Computed values

* Ir2Co7Ni in P3m1: DFT (LDA) mean density of states in a window of roughly ±0.2 eV centred on E_F 1.176 states/eV per atom, spin polarisation in the vicinity of the Fermi level -11.21 %, maximum local spin moment 1.618 μ_B
* BaGa4O7(10-11) surface in P6_3/m, No. 176, terminated by O over O and Ga, from the bulk band edges: DFT-r2SCAN surface electron affinity 3.0 eV
* FeScAlCrTe6 in P-31c, No. 163: r2SCAN+rVV10 largest atomic magnetic moment 3.45 μ_B, J_s 0.00 T, absolute spin polarisation at the Fermi level 0.00 %, energy of the lowest non-ferromagnetic order relative to the ferromagnetic state -34 meV per magnetic atom
* PbTe3(100) surface in P4/nmm, No. 129, 13.4 Å slab: HSE12 (remark: doubtful: it includes the strain energy of another functional's geometry) specific surface energy 0.0 J/m^2
* CaPb2Te3 in Immm, No. 71: DFT (LDA) calculated energy band gap 1.1 eV
* quadruple perovskite Cu3Mn4ThO12: DFT-r2SCAN atomic volume 10 Å³ per atom [expt.: volume = 9.96 Å³/atom (diffraction)]
* olivine-type CaMnSiO4: r2SCAN+U average on-site force constant of Ca 143 N/m, average on-site force constant of Mn 136 N/m, average on-site force constant of Si 718 N/m, average on-site force constant of O 262 N/m
* MnFeNi4GaSi in P4/mmm, 3 + 3 superlattice: MACE-MPA-0 (machine-learned potential) ΔE_f -0.3 eV per atom